Mo4Se3Te5 in No. 6, P substituting for Te (P_Te) (site 2 of 5), P doping level: 10% by rev-vdW-DF2 -> electronic density of states near the Fermi level (within about 0.4 eV) 0.363 states/eV per atom
Ca2AgCl5 (calcium silver chloride) in No. 8 by r2SCAN+rVV10 -> net magnetic moment μ 0.0 Bohr magnetons per atom
Mg2Zn2Ta2O9 (magnesium zinc tantalum oxide) in No. 158, gap: G0W0 by the Bethe-Salpeter equation (on r2SCAN's bands, from G0W0's gap) -> calculated first bright exciton energy (based on the G0W0 gap) 5.49 eV
CsCl-type CsI in Pm-3m by r²SCAN -> calculated Eg^dir 4.579 eV [expt.: band gap = 6.2 eV]
AuInSn in P4/nmm by rSCAN -> calculated bandgap energy 0.0 eV
Rb3KBr4 (rubidium potassium bromide) in No. 221 by GGA-PBEsol -> density 3.271 g cm⁻³, average distance from each atom to its closest neighbor 3.392 Å, unit-cell parameter a 6.784 Å, mean nearest-neighbour (NN) distance of potassium for a coordination number of 6 3.392 Å, mean nearest-neighbour (NN) distance of rubidium for a coordination number of 6 3.392 Å
HfAgSn intermetallic in No. 216 by r²SCAN -> net magnetic moment μ 0.0 Bohr magnetons per atom
BaTeI in P4/nmm by r2SCAN+rVV10 -> enthalpy of formation -1.7 eV atom⁻¹
NaZnAlN2 (sodium zinc aluminum nitride) in No. 84 by r2SCANh -> cell volume per atom 14 Å³ per atom
Li5Mg3Pd5Ge5 in R3m by r²SCAN -> density 5.95 g cm⁻³, E_hull (compound itself excluded from the hull) 36 meV/atom, cohesive energy 3.45 eV atom⁻¹, density of states at the Fermi level 0.34 per eV per atom
KMnVO4 in R-3 by r2SCAN+U -> calculated Eg^dir 2.43 eV
NiPtCu2 intermetallic in No. 139 by r²SCAN (remark: without LO-TO splitting) -> highest phonon wavenumber at q = 0 (without LO–TO splitting) 248 cm⁻¹
TiSiS in P4/nmm, compare: mixture by PBE against the same mixture -> formation energy from competing phases (GGA-PBE) 35 meV/atom
nickeline (nickel arsenide) in No. 194, +2% isotropic strain within the (11-20) plane by LDA -> cell volume per atom 14 Å³ per atom [expt.: unstrained NiAs (P63/mmc): volume = 14.07 Å³/atom (diffraction)]
ScInN2 (scandium indium nitride) in No. 123 by PBE0 -> calculated bandgap energy 2.4 eV
CsPd2H (cesium palladium hydride) in No. 227 by r²SCAN -> density 7.67 g cm⁻³, E_hull (compound itself excluded from the hull) 26 meV/atom, cohesive energy 3.00 eV atom⁻¹
In2SeS in No. 160 by PET-OMAD-S+D3(BJ) (machine-learned potential) -> bulk elastic modulus 35 GPa
Cs3LaI4Br2 in No. 84 by r2SCAN+rVV10 -> net magnetic moment μ 0.0 Bohr magnetons per atom
KNi2F6 (potassium nickel fluoride) in No. 225 by PBE+U -> density 3.60 g cm⁻³, density of states at the Fermi level 0.17 per eV per atom
(P3N3Br2Cl4)(Br2) in No. 1 by r2SCAN+D4 -> net magnetic moment μ 0.0 Bohr magnetons per atom
L12 PdCu3 by GGA-PBEsol -> bulk elastic modulus 179 GPa
Na2Rh3PdB4 in C2 by r²SCAN -> density 5.95 g cm⁻³, E_hull (compound itself excluded from the hull) 28 meV/atom, cohesive energy 5.03 eV atom⁻¹, density of states at the Fermi level 0.19 per eV per atom
CsCl-type CaTl by GGA-PBEsol -> density 7.318 g cm⁻³, average distance from each atom to its closest neighbor 3.303 Å, unit-cell parameter a 3.814 Å, mean Ca-site bond distance (CN = 8) 3.303 Å [expt.: a = 3.852 Å (B2)]
Al2PSb in No. 115, under uniaxial strain of +0.75% in the [001] direction by LDA -> cell volume per atom 24 Å³ per atom
TiSiC2 in No. 115 by GGA-PBE -> hole effective mass (harmonic mean over directions) 1.238 mₑ, polycrystalline shear modulus in the Voigt-Reuss-Hill approximation 61.67 GPa, Young's modulus (Voigt–Reuss–Hill average) 166.1 GPa, elastic tensor component C11 345.7 GPa, elastic tensor component C12 62.34 GPa
BaSr2Br5Cl in No. 6, temperature: 300 by Boltzmann equation in r2SCAN -> lattice thermal conductivity (κxx + κyy + κzz)/3 at room temperature (r2SCAN, BTE) 0.57 W/m·K
Pb3TeO4I2 in Amm2 by r2SCAN, static, by perturbation theory -> static SHG d_max (parallel polarizations) 21.40 pm/V, static powder d_eff 17.85 pm/V
TiWGe2 (titanium tungsten germanide) in No. 99 by GGA-PBEsol -> ρ(300 K) 18 uOhm cm
U4Si3 (uranium silicide) in No. 12 by GGA-PBE -> net magnetic moment μ 0.0 Bohr magnetons per atom
rock-salt BaSe in Fm-3m by optB88-vdW -> cell volume per atom 37 Å³ per atom [expt.: volume = 35.94 Å³/atom (diffraction)]
NaBi intermetallic in No. 123 by r²SCAN -> net magnetic moment μ 0.0 Bohr magnetons per atom
SrTl in Pm-3m by r²SCAN -> lowest of the three principal plasma energies 5.77 eV, planar-surface αs 29 %, plasmonic quality factor −ε1/ε2 at 633 nm 1.58, reflectance R at λ = 633 nm 73 %, visible light transmittance of a 10 nm thick film 49 %